crystal & space group & case & functional & volume [Å^3/atom] & experiment \\
\hline
IrLa4Ge & P21/m & - & r2SCAN meta-GGA & 31 & - \\
CuCd2ZnS4 & I-42m & - & r2SCANh & 22 & - \\
ordered BeZnS0.5Te1.5 & R3m & - & r2SCAN meta-GGA & 23 & - \\
Fe2VC & Pna21 & -2.25% uniaxial strain along [100] & DFT (PBEsol) & 9 & - \\
Al3In4P2Sb5 & R3m & - & HSE06 hybrid DFT & 30 & - \\
AlMg2Sc & Cmcm & - & r2SCAN meta-GGA & 20 & - \\
ScZn2 & P6/mmm & - & DFT (PBEsol) & 17 & - \\
SnGeO4 & P21/c & - & HSE06 hybrid DFT & 11 & - \\
HgZn3MnZr & R3m & - & DFT (PBEsol) & 16 & - \\
YPtIn5 & P4/mmm & - & r2SCAN meta-GGA & 23 & - \\
Mo3Sb7 & Im-3m & - & DFT (PBEsol) & 22 & - \\
Zr3S5Te & P3m1 & at 6 GPa & optPBE-vdW & 22 & - \\
ZnGeO2 & P1 & - & r2SCAN meta-GGA & 12 & - \\
ZnBaF4 & Cmc21 & - & r2SCAN meta-GGA & 15 & volume = 14.72 Å³/atom (113 K, diffraction) \\
CdAgZn & P-6m2 & - & WC & 17 & - \\
InScY2Na4S8 & C2/m & +2% biaxial strain in the (100) plane & DFT (PBEsol) & 22 & - \\